First-principles data

Formula & measured & Theory & Surface semilocal electron affinity [eV] & Surface semilocal ionisation energy [eV] \\
\hline
NaCl-type CaSe(100) slab & CaSe (Fm-3m): surface electron affinity = 2.32 eV (temperature dependence of conductivity and thermionic emission) & r2SCAN+rVV10 & 2.60 & 4.95 \\